First-principles data

crystal; space group; system; lab value; functional; remark; result
Y₅Te₅Se₂; C2/m; -; -; r2SCAN+rVV10; -; "PDOS(EF) of yttrium 4d orbitals per eV per atom of Y 0.32; PDOS(EF) of tellurium 5s orbitals per eV per atom of Te 0.002; PDOS(EF) of tellurium 5p orbitals per eV per atom of Te 0.033; PDOS(EF) of selenium 4p orbitals per eV per atom of Se 0.018"
La₄P₂SeBr; P2/m; -; -; r2SCAN+rVV10; -; "dNN(La–P) 2.89 angstrom; dNN(La–Se) 3.13 angstrom; dNN(La–Br) 3.19 angstrom"
SnTe; Cmcm; -; -; r2SCAN+rVV10; -; density of states at the Fermi level 0.009 per eV per atom
AuPd₃Hf₂; P4mm; -; -; r2SCAN meta-GGA; -; "small-sphere absorption in water over the 400–700 nm range 9.9 μm²/μm³; small-sphere absorption in water over the 700–1350 nm range 9.7 μm²/μm³"
AuLaGe; P6₃mc; -; -; r2SCAN+SOC; The undoped crystal's own electrons and holes change the coefficient by 10 μV/K or more up to 10²⁰ per cm³ at 300 K, up to 10²⁰ at 600 K and up to 10²¹ at 900 K, and the second set's often at heavier doping and lower temperature too. Those values, of which some even have their sign reversed, hang on the overlap, and on giving electrons and holes the same relaxation time. r2SCAN can close a real gap; "intrinsic σ/τ along the a axis at 300 K 68 ×10¹⁸ per Ω m s; intrinsic σ/τ along the a axis at 600 K 70 ×10¹⁸ per Ω m s; intrinsic σ/τ along the a axis at 900 K 74 ×10¹⁸ per Ω m s; relaxation-time-normalized electrical conductivity of the undoped crystal parallel to the c axis at 300 K 19 ×10¹⁸ per Ω m s; relaxation-time-normalized electrical conductivity of the undoped crystal parallel to the c axis at 600 K 22 ×10¹⁸ per Ω m s; relaxation-time-normalized electrical conductivity of the undoped crystal parallel to the c axis at 900 K 25 ×10¹⁸ per Ω m s"
CuAl2-type NiTa₂; I4/mcm; +1% biaxial strain in the (100) plane; unstrained NiTa2 (I4/mcm): volume 15.69 Å³/atom (diffraction); r2SCAN meta-GGA; -; atomic volume 15.6 A^3/atom
MoCrRhIr; Pmmm; -; -; r2SCAN meta-GGA; -; "Curie temperature TC 850 K; mean-field transition temperature TMF 1030 K; Curie–Weiss temperature 1030 K; magnon band width 587 meV"
In₃ScNa₂Te₆; P3̄m1; -; -; r2SCAN+rVV10; -; atomic volume 29.2 A^3/atom
HgBeSe2; I-42d; Co on Hg's site; -; r2SCAN with HSE06 band edges; -; "(0/−1) acceptor level above the valence band 1.85 eV; (0/−1) acceptor level below the conduction band 0.01 eV"
Al₅In; P4/mmm; -; -; r2SCAN meta-GGA; -; mass density 3.93 g/cm³
SnNbRu₂; I4/mmm; -; -; r2SCAN meta-GGA; -; "unscreened Drude plasma energy 3.42 eV; smallest principal Drude plasma energy ħω_p 2.37 eV; energy of the lowest plasmon mode 15.48 eV; solar-weighted absorptance of an optically thick sample 49 %; VLT (10 nm film) 13 %; bandwidth of hyperbolic dispersion 0.00 eV"
Ga₂InAs₃; Cc; -; -; r2SCAN+rVV10; -; "mass density 5.46 g/cm³; signed distance to the hull of all other phases (positive above) 11 meV/atom; cohesive energy of the solid 3.38 eV/atom"